First-principles data

* MgMnIr2 [P4/mmm]: r2SCAN meta-GGA energy of formation -0.39 eV/atom
* YPaC3 [P4/mmm]: r2SCAN meta-GGA strain at the best match to diamond(001) that keeps its symmetry 1.1 %, smallest cell that fits diamond(001) within 2% 13 Å², strain at the best simple match to diamond(001) that keeps its symmetry 1.1 %, strain at the best simple match to diamond(001) 1.1 %
* MgCdZnHgTe4 [Pmm2]: r2SCAN meta-GGA energy of formation -0.59 eV/atom
* Au2HfAl(100) surface [Fm-3m], a half-occupied layer of Au termination above HfAl: r2SCAN meta-GGA work function 4.71 eV
* KGaSnSe4 [I222]: vdW-DF2 calculated band gap 1.18 eV; vs experimental value: KGaSnSe4 (γ, cubic, Pa-3): band gap = 2.1 eV
* BiSbTe3 [Pnma], wavelength: 980, thickness: 1500, diameter: 30, bias: 3, gap: HSE06, bands: hse06, shift: 0.25: AMSET (on HSE06's bands) (remark: with an input set by hand) mobility of electrons in the photodiode 311.6 cm²/(V s), mobility of holes in the photodiode 61.4 cm²/(V s)
* Y3MgPt12 [P4/mmm]: r2SCAN meta-GGA unscreened plasma energy of free electrons 4.30 eV, least unscreened plasma energy over polarisations 3.36 eV, sunlight absorbed by an opaque piece 41 %, daylight through a 10 nm film 13 %, width of hyperbolic range 0.00 eV, mean interband ε2 from 800 to 2500 nm 28
* amorphous Si at 2.285 g/cm³: r2SCAN+rVV10 (remark: a learned potential made the glass) harmonic heat capacity (100 K) 0.296 J/(g K), harmonic heat capacity (150 K) 0.463 J/(g K), harmonic heat capacity (200 K) 0.585 J/(g K), harmonic heat capacity (250 K) 0.667 J/(g K), harmonic heat capacity (300 K) 0.722 J/(g K), harmonic heat capacity (400 K) 0.787 J/(g K)
* Ti6Co2Rh [Immm]: r2SCAN meta-GGA volume 15.1 Å³/atom
* Y6SnP2Te3 [C2/m]: r2SCAN+rVV10 mean Bader charge (Y) 1.73 e, mean Bader charge (Sn) -1.96 e, mean Bader charge (P) -2.07 e, mean Bader charge (Te) -1.43 e
* C28H24N2O4S4 [P-1], at a pressure of 1 GPa: r2SCAN+D3(BJ) (remark: without LO-TO splitting) top optical phonon 3237 cm-1
* Sn4O [Pm-3m]: r2SCAN+rVV10 density of states within about 0.2 eV of the Fermi level 0.296 states/eV per atom
* Sr2CaAs2 [Ibam]: r2SCAN+rVV10 and r2SCAN electron Frohlich coupling 1.09, electron polaron binding 21 meV, electron polaron mass 0.26 m_e, hole Frohlich coupling 1.81, hole polaron binding 35 meV, hole polaron mass 0.82 m_e
* YPdGa [Pnma]: r2SCAN meta-GGA colour CIELAB (L*) 77, colour CIELAB (a*) 5, colour CIELAB (b*) 12, colour CIELAB (C*) 13
* monoclinic ferric arsenate, for T = 600 K: r2SCAN+U frequency below which heat is carried in 100 nm grains (50%) 65 cm-1, frequency below which heat is carried in 100 nm grains (90%) 233 cm-1
* bilayer with MoSSe on top of PtTeS: r2SCAN+rVV10 binding energy 16.81 meV/Å², spacing 3.342 Å, interface dipole -0.252 eV
* La3Mg7Ga4 [C2/m]: r2SCAN meta-GGA energy of formation -0.41 eV/atom
* In3GaP4 [P-43m], Mg on In's site: r2SCAN with HSE06 band edges transition level above valence band (0/-1) 0.05 eV, transition level below conduction band (0/-1) 1.52 eV
* Sr2Ir3As4 [Fmmm]: r2SCAN meta-GGA electrons per atom (filled shells, Ir 5d) 8.0, band centre from the Fermi level (filled shells, Ir 5d) -3.56 eV, electrons per atom (filled shells, As 4s) 1.8, band centre from the Fermi level (filled shells, As 4s) -11.57 eV, electrons per atom (filled shells, As 4p) 3.7, band centre from the Fermi level (filled shells, As 4p) -3.98 eV
* zircon-type praseodymium chromate(V): r2SCAN+U (remark: 4f levels left out) calculated band gap 0.47 eV
* hafnium diselenide (HfSe2) [R-3m]: r2SCAN+rVV10 volume 25.9 Å³/atom
* In5P3As2 [R-3m]: HSE06 hybrid DFT calculated band gap 0.00 eV; vs experimental value: In5P3As2 (alloy, F-43m): band gap = 0.93 eV (film, 4 K, photoluminescence)
* La4S2TeSeH4 [C2/m], +1.5% biaxial strain in the (010) plane: r2SCAN meta-GGA static permittivity 15.9
* Nb4CN [C2/m]: AM05 density of states within about 0.2 eV of the Fermi level 0.418 states/eV per atom
* ordered SrIn2.5Al1.5 [P-4m2]: r2SCAN meta-GGA volume 26.4 Å³/atom
* ordered Hg0.5Zn0.5S [Pmc2_1]: r2SCAN meta-GGA (remark: signs depend on the cell's orientation) ions' part of the Pockels coefficient (r33) -3.81 pm/V, ions' part of the Pockels coefficient (r23) 3.40 pm/V, ions' part of the Pockels coefficient (r51) 3.18 pm/V, ions' part of the Pockels coefficient (r42) 1.01 pm/V, ions' part of the Pockels coefficient (r13) 0.89 pm/V
* LaPd2In5 [Immm]: r2SCAN meta-GGA quadrupole coupling size (Pd) 15.3 MHz, highest NQR line (Pd) 4.54 MHz
* Ge15TeO32 [C2]: r2SCANh calculated band gap with spin-orbit coupling 2.24 eV, density 6.41 g/cm³, energy above competing phases 89 meV/atom
* MgPd3H [Pm-3m]: r2SCAN meta-GGA nearest neighbours (Pd–H) 1.99 Å, nearest neighbours (Mg–Pd) 2.82 Å
* K2Nd2IrO7 [R-3c]: r2SCAN meta-GGA electrons per atom (filled shells, K 3p) 6.0, band centre from the valence band top (filled shells, K 3p) -12.13 eV, electrons per atom (filled shells, Nd 5d) 1.2, band centre from the valence band top (filled shells, Nd 5d) -2.30 eV, electrons per atom (filled shells, Ir 5d) 6.0, band centre from the valence band top (filled shells, Ir 5d) -4.91 eV
* V7Sb3O24 [P1]: r2SCAN+U other spins edge below the valence band top 1.77 eV, other spins edge above the conduction band bottom 0.14 eV
* Li4Fe3Nb2V3O16 [P1]: r2SCAN+U energy above hull 30 meV/atom, density 4.49 g/cm³